Computed values

r2SCAN+DMFT at 600 K with a fixed double counting, paramagnetic predicts that Co<sub>4</sub>ThYB<sub>4</sub> (space group P4/mmm) has a gap in the paramagnetic DMFT spectral function of 0.0 eV, a DMFT mass renormalization of 1.11, a DMFT Sommerfeld coefficient C<sub>el</sub>/T per formula unit of 7.4 mJ/(mol K²), a largest equal-time local moment along one axis in DMFT of 1.38 μ_B and a largest screened local moment along one axis from paramagnetic DMFT of 0.10 μ_B.
r2SCAN+DMFT at 600 K with a fixed double counting, paramagnetic gives Ti<sub>2</sub>CoN<sub>2</sub> (space group P4/nmm) (double counting: fixed, bands: r2scan, kelvin: 600) a gap in the paramagnetic DMFT spectral function of 0.0 eV, a largest screened local moment along one axis from paramagnetic DMFT of 1.08 μ_B and a largest equal-time local moment along one axis in DMFT of 1.66 μ_B.
r2SCAN+DMFT at 600 K with a fixed double counting, paramagnetic gives Heusler GaTiFe<sub>2</sub> (double counting: fixed, kelvin: 600) a gap in the paramagnetic DMFT spectral function of 0.0 eV.
PBEsol+DMFT at 600 K with a fixed double counting, paramagnetic predicts that PdIrCo<sub>6</sub> (space group Fm-3m) (double counting: fixed, bands: pbesol, kelvin: 600) has a gap in the paramagnetic DMFT spectral function of 0.0 eV, a DMFT mass renormalization of 2.30, a DMFT Sommerfeld coefficient C<sub>el</sub>/T per formula unit of 119.8 mJ/(mol K²), a largest screened local moment along one axis from paramagnetic DMFT of 0.90 μ_B and a largest equal-time local moment along one axis in DMFT of 1.68 μ_B.
r2SCAN+DMFT at 600 K with a fixed double counting, paramagnetic predicts that IrMn (space group P-6m2) (double counting: fixed, bands: r2scan, kelvin: 600) has a gap in the paramagnetic DMFT spectral function of 0.0 eV, a largest screened local moment along one axis from paramagnetic DMFT of 1.95 μ_B and a largest equal-time local moment along one axis in DMFT of 2.80 μ_B.
r2SCAN+DMFT at 600 K with a fixed double counting, paramagnetic gives Pd<sub>3</sub>CoFe<sub>2</sub> (space group P4/mmm) (double counting: fixed, kelvin: 600) a gap in the paramagnetic DMFT spectral function of 0.0 eV, a largest screened local moment along one axis from paramagnetic DMFT of 2.70 μ_B and a largest equal-time local moment along one axis in DMFT of 2.90 μ_B.
PBEsol+DMFT at 600 K with a fixed double counting, paramagnetic predicts that CdNi<sub>3</sub>Ge<sub>2</sub> (space group P6/mmm) has a gap in the paramagnetic DMFT spectral function of 0.0 eV, a DMFT mass renormalization of 1.23, a DMFT Sommerfeld coefficient C<sub>el</sub>/T per formula unit of 9.1 mJ/(mol K²), a largest equal-time local moment along one axis in DMFT of 0.95 μ_B and a largest screened local moment along one axis from paramagnetic DMFT of 0.05 μ_B.
PBEsol+DMFT at 600 K with a fixed double counting, paramagnetic predicts that Fe2BiO (space group I41/amd) has a gap in the paramagnetic DMFT spectral function of 0.0 eV, a largest equal-time local moment along one axis in DMFT of 2.91 μ_B and a largest screened local moment along one axis from paramagnetic DMFT of 2.71 μ_B.
r2SCAN+DMFT at 600 K with a fixed double counting, paramagnetic predicts that Cu<sub>3</sub>Co<sub>2</sub>Y (space group Pmma) (double counting: fixed, bands: r2scan, kelvin: 600) has a gap in the paramagnetic DMFT spectral function of 0.0 eV, a largest screened local moment along one axis from paramagnetic DMFT of 0.53 μ_B and a largest equal-time local moment along one axis in DMFT of 1.45 μ_B.
PBEsol+DMFT at 600 K with a fixed double counting, paramagnetic predicts that AgCuPd<sub>4</sub>Ni<sub>2</sub> (space group P4/mmm) (double counting: fixed, bands: pbesol, kelvin: 600) has a gap in the paramagnetic DMFT spectral function of 0.0 eV, a largest screened local moment along one axis from paramagnetic DMFT of 0.70 μ_B and a largest equal-time local moment along one axis in DMFT of 1.07 μ_B.
PBEsol+DMFT at 600 K with a fixed double counting, paramagnetic gives SnNiNd (space group Pnma) (double counting: fixed, bands: pbesol, kelvin: 600) (remark: 4f levels left out; 4f moments left out) a gap in the paramagnetic DMFT spectral function of 0.0 eV, a DMFT mass renormalization of 1.20, a DMFT Sommerfeld coefficient C<sub>el</sub>/T per formula unit of 8.0 mJ/(mol K²), a largest screened local moment along one axis from paramagnetic DMFT of 0.10 μ_B and a largest equal-time local moment along one axis in DMFT of 1.00 μ_B.
r2SCAN+DMFT at 600 K with a fixed double counting, paramagnetic predicts that Ru<sub>2</sub>CoY<sub>2</sub> (space group Cmce) (double counting: fixed, bands: r2scan, kelvin: 600) has a gap in the paramagnetic DMFT spectral function of 0.0 eV, a largest screened local moment along one axis from paramagnetic DMFT of 0.70 μ_B and a largest equal-time local moment along one axis in DMFT of 1.55 μ_B.
PBEsol+DMFT at 600 K with a fixed double counting, paramagnetic predicts that TiYGe (space group Pnma) (double counting: fixed, bands: pbesol, kelvin: 600) has a gap in the paramagnetic DMFT spectral function of 0.0 eV, a DMFT mass renormalization of 1.36, a DMFT Sommerfeld coefficient C<sub>el</sub>/T per formula unit of 16.7 mJ/(mol K²), a largest screened local moment along one axis from paramagnetic DMFT of 0.53 μ_B and a largest equal-time local moment along one axis in DMFT of 1.69 μ_B.
r2SCAN+DMFT at 600 K with a fixed double counting, paramagnetic gives Mn<sub>3</sub>NaSe<sub>6</sub> (space group P-3m1) a gap in the paramagnetic DMFT spectral function of 0.0 eV, a largest equal-time local moment along one axis in DMFT of 3.55 μ_B and a DMFT persistent local moment of 3.32 μ_B.
PBEsol+DMFT at 600 K with a fixed double counting, paramagnetic predicts that ZrFeSi (space group P-62m) (double counting: fixed, bands: pbesol, kelvin: 600) has a gap in the paramagnetic DMFT spectral function of 0.0 eV, a DMFT mass renormalization of 2.30, a DMFT Sommerfeld coefficient C<sub>el</sub>/T per formula unit of 11.9 mJ/(mol K²), a largest screened local moment along one axis from paramagnetic DMFT of 0.93 μ_B and a largest equal-time local moment along one axis in DMFT of 1.95 μ_B.
PBEsol+DMFT at 600 K with a fixed double counting, paramagnetic gives orthorhombic CrCuGe5Ti4 (space group I222, No. 23) a gap in the paramagnetic DMFT spectral function of 0.0 eV, a DMFT mass renormalization of 1.37, a DMFT Sommerfeld coefficient C<sub>el</sub>/T per formula unit of 26.4 mJ/(mol K²), a DMFT instantaneous local magnetic moment of 2.272 μ_B and a DMFT persistent local moment of 0.90 μ_B.
PBEsol+DMFT at 600 K with a fixed double counting, paramagnetic gives Ni4Zn (space group I4/m) a gap in the paramagnetic DMFT spectral function of 0.0 eV, a DMFT mass renormalization of 1.87, a DMFT Sommerfeld coefficient C<sub>el</sub>/T per formula unit of 52.5 mJ/(mol K²), a largest equal-time local moment along one axis in DMFT of 1.00 μ_B and a largest screened local moment along one axis from paramagnetic DMFT of 0.21 μ_B.
r2SCAN+DMFT at 600 K with a fixed double counting, paramagnetic predicts that SnNbMn<sub>2</sub> (space group Fm-3m) (double counting: fixed, bands: r2scan, kelvin: 600) has a gap in the paramagnetic DMFT spectral function of 0.0 eV, a largest screened local moment along one axis from paramagnetic DMFT of 1.03 μ_B and a largest equal-time local moment along one axis in DMFT of 2.24 μ_B.
r2SCAN+DMFT at 600 K with a fixed double counting, paramagnetic predicts that Nb2VMn3 (space group R-3m) (double counting: fixed, bands: r2scan, kelvin: 600) has a gap in the paramagnetic DMFT spectral function of 0.0 eV, a DMFT mass renormalization of 1.48, a DMFT Sommerfeld coefficient C<sub>el</sub>/T per formula unit of 24.8 mJ/(mol K²), a largest screened local moment along one axis from paramagnetic DMFT of 0.57 μ_B and a largest equal-time local moment along one axis in DMFT of 2.07 μ_B.
r2SCAN+DMFT at 600 K with J = 0.55 eV and a fixed double counting, paramagnetic predicts that orthorhombic B4MnRh4Y2 (space group Fmmm, No. 69) (j: 0.55, double counting: fixed, bands: r2scan, kelvin: 600) has a gap in the paramagnetic DMFT spectral function of 0.0 eV, a largest screened local moment along one axis from paramagnetic DMFT of 0.75 μ_B and a largest equal-time local moment along one axis in DMFT of 1.91 μ_B.
PBEsol+DMFT at 600 K with a fixed double counting, paramagnetic gives Ti<sub>9</sub>N (space group R-3m) (double counting: fixed, bands: pbesol, kelvin: 600) a gap in the paramagnetic DMFT spectral function of 0.0 eV, a DMFT mass renormalization of 1.26, a DMFT Sommerfeld coefficient C<sub>el</sub>/T per formula unit of 33.3 mJ/(mol K²), a largest screened local moment along one axis from paramagnetic DMFT of 0.23 μ_B and a largest equal-time local moment along one axis in DMFT of 1.70 μ_B.
r2SCAN+DMFT at 600 K with J = 0.4 eV and a fixed double counting, paramagnetic gives mattagamite (cobalt ditelluride) (j: 0.4, double counting: fixed, bands: r2scan, kelvin: 600) a gap in the paramagnetic DMFT spectral function of 0.0 eV, a largest screened local moment along one axis from paramagnetic DMFT of 0.35 μ_B and a largest equal-time local moment along one axis in DMFT of 1.30 μ_B. When CoTe2 (Pnnm) is measured, the band gap is 0 eV (a metal, no gap).
PBEsol+DMFT at 600 K with a fixed double counting, paramagnetic gives Y2V3Ni (space group C2) (double counting: fixed, bands: pbesol, kelvin: 600) a gap in the paramagnetic DMFT spectral function of 0.0 eV, a DMFT mass renormalization of 1.80, a DMFT Sommerfeld coefficient C<sub>el</sub>/T per formula unit of 42.7 mJ/(mol K²), a largest screened local moment along one axis from paramagnetic DMFT of 1.10 μ_B and a largest equal-time local moment along one axis in DMFT of 2.27 μ_B.
PBEsol+DMFT at 600 K, paramagnetic gives TiVN2 (space group C2/c) (double counting: following, kelvin: 600) a gap in the paramagnetic DMFT spectral function of 0.0 eV.